Computed values

In the lab, LiAlSi2O6 (C2/c) shows a formation enthalpy of -730.1 kcal/mol (α spodumene, 298 K). At the r2SCAN level, alpha-spodumene (LiAlSi2O6) shows an energy of formation of -3.03 eV/atom. According to r2SCAN, Zr2Re6Pt (Immm) has a net moment of 0.00 μB/atom. According to r2SCAN, CoSiP (No. 31) has a density of 5.07 g/cm³, an energy above competing phases of 155 meV/atom, a cohesive energy of 4.57 eV/atom and a states at Fermi level of 0.24 per eV per atom. According to r2SCAN, of the electrons alone, at long wavelengths, barium nitride hydride (No. 166) has a refractive index of 2.526 and a birefringence of 0.132. At the at 0 K, r2SCAN+rVV10 level, Te2SeO7 (No. 31) shows a largest clamped Pockels coefficient r of 6.58 pm/V, a largest clamped n³r of 52.9 pm/V and a clamped n³r over the permittivity along the field in the best direction of 3.49 pm/V. At the r2SCAN level, LaRhBi (No. 62) shows a density of 10.09 g/cm³, a cohesive energy of 4.75 eV/atom and a states at Fermi level of 0.88 per eV per atom. According to PBEsol, AgSn3 (No. 164) (in the AgIn3 lattice) has a mean distance to the nearest neighbour of 3.016 Å and a mean distance from the Sn site to its 12 nearest neighbours of 3.229 Å. According to r2SCAN, RuB2 (Pmmn) has a density of states within about 0.4 eV of the Fermi level of 0.217 states/eV per atom, a Drude plasma energy (mean over directions) of 3.677 eV and a resistivity times mean free path, ρλ (mean over directions) of 19.33 10⁻¹⁶ Ω m². At the HSE06 level, PdPt2RhO6 (Cmmm) shows a calculated band gap of 1.26 eV. According to rev-vdW-DF2, MgIBr (No. 156) has a volume of 30.5 Å³/atom. At the r2SCAN+rVV10 level, ThCr2Si2-type BaRu2As2 shows a shear modulus of 45 GPa and a Young's modulus of 114 GPa. At the r2SCAN level, Be5In2S8 (No. 10) shows a volume of 17.9 Å³/atom. At the PBE level, FeOBr (I212121) shows a density of 2.89 g/cm³ and a cohesive energy of 4.04 eV/atom. Experimentally, KF (Fm-3m) has a volume of 19.11 Å³/atom (diffraction). According to PW91, carobbiite (potassium fluoride) has a volume of 19.7 Å³/atom. At the r2SCAN level, Na4IrGe (No. 97) shows a density of 4.23 g/cm³, an energy above competing phases of 133 meV/atom and a states at Fermi level of 0.20 per eV per atom. According to r2SCAN+U, La4Co4O11 (Pm) has a largest atomic moment of 2.47 μB, a magnetisation of 0.00 T and a lead of parallel spins over the best other order of -35 meV per magnetic atom. According to r2SCAN+rVV10, Ba3GaS4Br (No. 140) has a highest vibration at Γ, without the longitudinal shift of 355 cm⁻¹, a strongest Raman line between 120 and 400 cm⁻¹ of 355 cm⁻¹, a scattering efficiency of the strongest Raman line between 120 and 400 cm⁻¹ of 209.8 10⁻⁹ per cm and steradian, a scattering efficiency of all the Raman lines between 120 and 400 cm⁻¹, longitudinal ones aside of 493.9 10⁻⁹ per cm and steradian and a share of the strongest Raman line between 120 and 400 cm⁻¹ in the spectrum's area of 38 %. At the r2SCAN level, Co8S7 (No. 38) shows a density of 4.20 g/cm³ and a cohesive energy of 4.16 eV/atom. At the PBEsol level, ordered In0.5Ga0.5P (No. 156) (uniaxial strain ε = +2.4% along [0001]) shows a shear modulus (Hill average) of 39.44 GPa, a Young's modulus (Hill average) of 99.17 GPa, an elastic constant C11 of 125.3 GPa, an elastic constant C12 of 45.35 GPa and an elastic constant C13 of 30.50 GPa. At the phonons alone in PBEsol, at 300 K level, NaSrCu2P2 (No. 164) shows a mean free path of electrons at 300 K of 19.5 nm. At the r2SCAN+rVV10 level, K2WP2 (Ibam) shows a density of 3.88 g/cm³ and a cohesive energy of 3.94 eV/atom. In experiments on KTaO3 (Pm-3m) at ambient pressure, the highest zone-centre phonon is 543 cm⁻¹ (powder, 300 K, infrared reflectivity). According to PBEsol, KTaO3 (Pm-3m) (at 4 GPa) (remark: without LO-TO splitting) has a top optical phonon of 560 cm-1. At the r2SCAN level, RbBa2LuSi2O8 (No. 15) shows a volume of 15.4 Å³/atom. According to r2SCAN, La2ZnAs4 (No. 115) has a net moment of 0.00 μB/atom. At the r2SCAN+rVV10 level, NaAl3Sb2Se2 (No. 115) shows a net moment of 0.00 μB/atom. At the PBEsol+DMFT at 600 K level, MnTa2O6 (P42/mnm) (double counting: following, kelvin: 600) shows a magnetic ions' share of the states at the poorer edge of the gap by DMFT, taken as 0 if there is no gap or a wide band sets it of 0.0 % and a mean lasting moment of the Mn atoms by DMFT of 4.8 μB. According to LDA (VWN), C15 Laves phase BaRh2 (remark: doubtful) has a net moment of 0.00 μB/atom. At the r2SCAN level, Li3RhHg4 (Im-3m) shows an energy of formation of -0.29 eV/atom. According to r2SCAN, NaBO2 (Cmc21) has a highest vibration at Γ, without the longitudinal shift of 1528 cm⁻¹, a frequency of the strongest Raman line above 50 cm⁻¹ of 1528 cm⁻¹, a scattering efficiency of the strongest Raman line above 50 cm⁻¹ of 14.9 10⁻⁹ per cm and steradian, a scattering efficiency of all the Raman lines above 50 cm⁻¹, longitudinal ones aside of 50.4 10⁻⁹ per cm and steradian and a share of the strongest Raman line in the area of all above 50 cm⁻¹, longitudinal ones aside of 30 %. In the lab, HgCl (I4/mmm) shows a volume of 27.35 Å³/atom (diffraction). At the r2SCAN+rVV10 level, mercurous chloride (No. 171) shows a volume of 26.8 Å³/atom. According to LDA, GeSSe (No. 156) has a lowest optical phonon at the zone centre (negative if imaginary) of 144.3 cm⁻¹. According to r2SCAN+rVV10, NbOIBr (C2) has a net moment of 0.00 μB/atom.